Calculated properties

Formula; Symmetry; Functional; Remark; Result; expt.
YbH2; Pnma; DFT (r2SCAN); -; "a-axis lattice thermal conductivity at room temperature (r2SCAN, phonon BTE) 9.35 W/m-K; BTE-calculated b-direction phonon thermal conductivity κ_ph at room temperature in r2SCAN 10.41 W/m-K; c-axis lattice thermal conductivity at room temperature from the Boltzmann transport equation with r2SCAN 8.87 W/m-K; MFP below which phonons contribute 50% of κ_lat at room temperature (r²SCAN, BTE) 32.4 nm; isotropic average of the lattice thermal conductivity tensor at room temperature without isotopic disorder (phonon Boltzmann equation, r2SCAN meta-GGA) 9.94 W/m-K; four-phonon contribution to the total scattering rate of heat-carrying phonons at room temperature (BTE, r2SCAN) 10.0 %"; -
Cs10Mo6N15; R-3c; DFT (r2SCAN); "without scattering by electrons; metallic, and in good metals electrons carry most of the heat; the lattice part leaves out scattering by electrons, so may be too high"; "a-axis lattice thermal conductivity at room temperature (r2SCAN, phonon BTE) 0.57 W/m-K; BTE-calculated b-direction phonon thermal conductivity κ_ph at room temperature in r2SCAN 0.57 W/m-K; c-axis lattice thermal conductivity at room temperature from the Boltzmann transport equation with r2SCAN 1.27 W/m-K; isotropic average of the lattice thermal conductivity tensor at room temperature without isotopic disorder (phonon Boltzmann equation, r2SCAN meta-GGA) 0.80 W/m-K; r2SCAN Boltzmann-transport lattice thermal conductivity κ_l along the best-conducting direction at room temperature 1.27 W/m-K"; -
RbSbTeO6; P312, No. 149; DFT (r2SCAN); -; "a-axis lattice thermal conductivity at room temperature (r2SCAN, phonon BTE) 8.67 W/m-K; BTE-calculated b-direction phonon thermal conductivity κ_ph at room temperature in r2SCAN 8.67 W/m-K; c-axis lattice thermal conductivity at room temperature from the Boltzmann transport equation with r2SCAN 1.17 W/m-K; MFP below which phonons contribute 50% of κ_lat at room temperature (r²SCAN, BTE) 15.5 nm; isotropic average of the lattice thermal conductivity tensor at room temperature without isotopic disorder (phonon Boltzmann equation, r2SCAN meta-GGA) 6.26 W/m-K; four-phonon contribution to the total scattering rate of heat-carrying phonons at room temperature (BTE, r2SCAN) 13.1 %"; -
ZrWRe2N6; Ama2, No. 40; DFT (r2SCAN); without scattering by electrons; "a-axis lattice thermal conductivity at room temperature (r2SCAN, phonon BTE) 19.16 W/m-K; BTE-calculated b-direction phonon thermal conductivity κ_ph at room temperature in r2SCAN 73.71 W/m-K; c-axis lattice thermal conductivity at room temperature from the Boltzmann transport equation with r2SCAN 78.20 W/m-K; isotropic average of the lattice thermal conductivity tensor at room temperature without isotopic disorder (phonon Boltzmann equation, r2SCAN meta-GGA) 61.95 W/m-K; r2SCAN Boltzmann-transport lattice thermal conductivity κ_l along the best-conducting direction at room temperature 78.20 W/m-K"; -
ordered Cd0.5Zn0.5Te; I-42d, No. 122; DFT (r2SCAN); -; "a-axis lattice thermal conductivity at room temperature (r2SCAN, phonon BTE) 5.62 W/m-K; BTE-calculated b-direction phonon thermal conductivity κ_ph at room temperature in r2SCAN 5.62 W/m-K; c-axis lattice thermal conductivity at room temperature from the Boltzmann transport equation with r2SCAN 5.20 W/m-K; MFP below which phonons contribute 50% of κ_lat at room temperature (r²SCAN, BTE) 157.8 nm; isotropic average of the lattice thermal conductivity tensor at room temperature without isotopic disorder (phonon Boltzmann equation, r2SCAN meta-GGA) 5.56 W/m-K; four-phonon contribution to the total scattering rate of heat-carrying phonons at room temperature (BTE, r2SCAN) 18.9 %"; Cd0.5Zn0.5Te (alloy, F-43m): thermal conductivity 2.473 W/(m K) (295 K, photopyroelectric diffusivity and effusivity)
rhombohedral Zn2GeO4; -; DFT (r2SCAN); -; "a-axis lattice thermal conductivity at room temperature (r2SCAN, phonon BTE) 3.75 W/m-K; BTE-calculated b-direction phonon thermal conductivity κ_ph at room temperature in r2SCAN 3.75 W/m-K; c-axis lattice thermal conductivity at room temperature from the Boltzmann transport equation with r2SCAN 7.03 W/m-K; MFP below which phonons contribute 50% of κ_lat at room temperature (r²SCAN, BTE) 50.8 nm; isotropic average of the lattice thermal conductivity tensor at room temperature without isotopic disorder (phonon Boltzmann equation, r2SCAN meta-GGA) 4.89 W/m-K; four-phonon contribution to the total scattering rate of heat-carrying phonons at room temperature (BTE, r2SCAN) 11.3 %"; -
pyrochlore Ho2Ge2O7; -; DFT (r2SCAN); -; "a-axis lattice thermal conductivity at room temperature (r2SCAN, phonon BTE) 5.75 W/m-K; BTE-calculated b-direction phonon thermal conductivity κ_ph at room temperature in r2SCAN 5.75 W/m-K; c-axis lattice thermal conductivity at room temperature from the Boltzmann transport equation with r2SCAN 5.75 W/m-K; MFP below which phonons contribute 50% of κ_lat at room temperature (r²SCAN, BTE) 51.9 nm; isotropic average of the lattice thermal conductivity tensor at room temperature without isotopic disorder (phonon Boltzmann equation, r2SCAN meta-GGA) 5.77 W/m-K; four-phonon contribution to the total scattering rate of heat-carrying phonons at room temperature (BTE, r2SCAN) 10.0 %"; -
YBiSe3; R3m; r2SCAN+rVV10; -; "a-axis lattice thermal conductivity at room temperature (r2SCAN, phonon BTE) 3.93 W/m-K; BTE-calculated b-direction phonon thermal conductivity κ_ph at room temperature in r2SCAN 3.93 W/m-K; MFP below which phonons contribute 50% of κ_lat at room temperature (r²SCAN, BTE) 40.1 nm; four-phonon contribution to the total scattering rate of heat-carrying phonons at room temperature (BTE, r2SCAN) 6.5 %; r2SCAN Boltzmann-transport lattice thermal conductivity κ_l along the best-conducting direction at room temperature 3.93 W/m-K"; -